DFT results

crystal  symmetry  case  theory  remark  result  experiment
CsAcMnSe3  Cmcm  -  r²SCAN+rVV10  -  magnitude of e²qQ/h at the Mn site 33.5 MHz; highest zero-field quadrupole resonance frequency of the Mn nuclei 9.90 MHz; V_zz(Ac) 17.9 ×10²¹ V/m²; Ac quadrupolar asymmetry parameter η_Q 0.03  -
BaCaGe  P4/nmm  -  DFT (r2SCAN)  -  first moment of the normalized barium partial phonon density of states 65 cm^-1; first moment of the normalized calcium partial phonon density of states 168 cm^-1; first moment of the normalized germanium partial phonon density of states 113 cm^-1  -
CoTaO4  C2/m  -  r²SCAN+U  -  enthalpy of formation -2.31 eV atom⁻¹  -
TlAgS  Pnma  electrons  HSE06 + SOC  -  peak relaxation-time-normalized power factor at 300 K with S at least 100 μV K⁻¹ in absolute value 3.9 ×10¹⁰ W/(m K² s); peak relaxation-time-normalized power factor at 600 K with S at least 100 μV K⁻¹ in absolute value 9.2 ×10¹⁰ W/(m K² s); peak relaxation-time-normalized power factor at 900 K with S at least 100 μV K⁻¹ in absolute value 40 ×10¹⁰ W/(m K² s)  -
V2SiO4  Fd-3m  -  derived from the RPA on the spins' coupling (on r²SCAN+U's orbitals)  -  RPA energy of the ferromagnetic state relative to the most stable antiparallel order 315 meV per magnetic atom  -
Mo2Al3  I4/mmm  -  OFR2  -  calculated band gap 0.00 eV  -
Ca2Al2Sn2O9  Pbcn  lithium incorporated on the calcium sublattice  DD-RSH-CAM  further charges may be stable  transition level ε(0/−1) measured from the VBM 2.69 eV; transition level ε(0/−1) measured down from the CBM 3.97 eV  -
InSbSe  Pm  hydrogen at an interstitial site, growth conditions most conducive to defect formation  r²SCAN+rVV10 with HSE06 band edges  -  defect formation energy E^f for a mid-gap Fermi level 1.62 eV  -
C16H22O8  P-1  at 2 GPa  rVV10  -  cell volume per atom 8.2 A^3/atom  C16H22O8 (P-1) at ambient pressure: volume = 9.77 Å³/atom (293 K, diffraction)
Li6Hg3Tl  P2_1/m  -  DFT (r2SCAN)  -  signed spin polarisation of the current (majority +, minority −) 0.00 %; ω_p,min over all directions 4.31 eV; maximum plasma frequency over all directions 5.46 eV; ρλ product 16.4 10⁻¹⁶ Ω m²; ρ × λ (best axis) 13.5 10⁻¹⁶ Ω m²; resistivity–mean free path product along the least favorable axis 20.2 10⁻¹⁶ Ω m²  -
GeAsSbTe glass (atomic ratio Ge:As:Sb:Te = 41:20:8:31)  -  -  r²SCAN+rVV10  a learned potential made the glass; this method failed its lab check; its conductivities tend to be low  κ_AF(100 K) 0.157 W/mK; κ_AF(150 K) 0.166 W/mK; κ_AF(200 K) 0.170 W/mK; κ_AF(250 K) 0.171 W/mK; κ_AF(400 K) 0.173 W/mK; κ_AF(500 K) 0.174 W/mK  -
Ti4AlSb  C2/m  -  DFT (r2SCAN)  metallic, and in good metals electrons carry most of the heat  bulk/shear modulus ratio 1.75; speed of longitudinal sound waves 6.32 km/s; shear wave velocity 3.60 km/s; Debye sound velocity v_D 4.00 km/s; Debye temperature 460 K; minimum lattice thermal conductivity κ_min 1.1 W/mK  -
CdMg3S2Te2  Pm  biaxial ε_∥ = -0.75%, (001) plane  PET-MAD-S 1.6 (machine-learned potential)  -  cell volume per atom 28.1 A^3/atom  -
TlY2F7  Cmmm  -  DFT (r2SCAN)  -  electron effective mass for density of states calculations 1.8 m0; effective density of states in the conduction band at 300 K 6e+19 cm^-3; gap to the next-higher conduction band 0.70 eV; effective hole mass 6.7 m0; effective hole mass for density of states calculations 6.4 m0; valence-band effective DOS at 300 K 4.1e+20 cm^-3  -
CsBiO2  C2/c  -  hybrid DFT (HSE06)  -  high-frequency dielectric constant 3.47; optical index n 1.86; optical anisotropy Δn 0.267; sub-gap reflectivity R 0.091; optical polarizability 10.6 Å³ per formula unit  -
CuCd2GaTe4  I-42m  -  a search for surface states (r²SCAN+rVV10)  may differ on a face or cut of like energy  calculated extent of unoccupied surface states into the band gap 0.00 eV; calculated extension of filled surface states into the gap from the valence band edge 0.00 eV; calculated energy range of the band gap covered by surface states 0.00 eV  -
CsAgScCl5  C2/c  -  r²SCAN+rVV10  -  electron effective mass for density of states calculations 1.5 m0; effective density of states in the conduction band at 300 K 4.7e+19 cm^-3; gap to the next-higher conduction band 0.18 eV; effective hole mass 2.4 m0; effective hole mass for density of states calculations 2.2 m0; valence-band effective DOS at 300 K 8.1e+19 cm^-3  -
CdSc3N  Pm-3m  -  MACE-MPA-0 (machine-learned potential)  -  cell volume per atom 17.9 A^3/atom  -
SrAl2Ge2  P-3m1  hole transport  HSE06 + SOC  -  thermopower at 300 K for a doping level of 1e+18 cm⁻³ -74 μV K⁻¹; thermopower at 300 K for a doping level of 1e+19 cm⁻³ -60 μV K⁻¹; thermopower at 300 K for a doping level of 1e+20 cm⁻³ 60 μV K⁻¹; thermopower at 300 K for a doping level of 1e+21 cm⁻³ 28 μV K⁻¹  -
Sc2InN3  P2/m  -  DFT (PBEsol)  -  Θ_D (elastic) 687.8 K  -
perovskite CaFeO3  Pnma  -  r²SCAN+DMFT at 600 K, paramagnetic  -  band gap of the paramagnetic state from DMFT 0.0 eV  -
baddeleyite TiO2  -  vanadium incorporated on the titanium sublattice  r²SCAN with HSE06 band edges  -  number of unpaired electrons in the +1 charge state 0.00; number of unpaired electrons in the 0 charge state 1; number of unpaired electrons in the -1 charge state 2  -
Pt3Cu2In  Cmmm  -  DFT (r2SCAN)  -  plasma frequency ω_p 6.20 eV; root-mean-square Fermi velocity 8.02 ×10⁵ m/s; electrical resistivity times electron MFP 10.8 ×10⁻¹⁶ Ω m²; lowest Drude plasma frequency 5.84 eV; largest intraband plasma frequency 6.53 eV; ρλ along the most favorable axis 10.5 ×10⁻¹⁶ Ω m²  -
Th2Se5  Pbcn  -  DFT (PBE)  -  calculated band gap 0.62 eV  -
K3CrS4  Fmm2  -  r²SCAN+rVV10  -  cell volume per atom 26.8 A^3/atom  -
P4_12_12 SiO2 (100)/F-43m CdS (110) stack  -  -  r²SCAN+rVV10  -  minimum atom–atom distance between film and substrate 2.13 angstrom  -
Rb2MgSnS4  I-4  -  r²SCAN+rVV10  -  hole effective mass in the ab plane 2.4 m0; m*_h,∥c 1.0 m0  -
HfSi2C3  Imm2  -  DFT (r2SCAN)  -  harmonic mean of the directional hole effective masses 0.904 m0  -
Bi2Ir2O7 pyrochlore  -  (1 1 0) surface plane, BiIrO3 termination above 2 O  DFT (r2SCAN)  -  work function 4.53 eV  -
Ca2Mg3Zn3Ge3  P-62m  -  DFT (r2SCAN)  -  λ_dip (reflectance) 390 nm; R_min at the reflectivity dip 52 %  -
cubic nickel iodine boracite (Ni3B7O13I)  -  -  hybrid DFT (HSE06)  -  high-frequency dielectric constant 3.78; optical index n 1.94; optical anisotropy Δn 0.000; sub-gap reflectivity R 0.103; optical polarizability 25.1 Å³ per formula unit  -
zinc-blende GaAs  -  -  revPBE  -  enthalpy of formation -0.33 eV atom⁻¹  formation enthalpy = -87.8 kJ/mol (at 298 K, by tin solution calorimetry)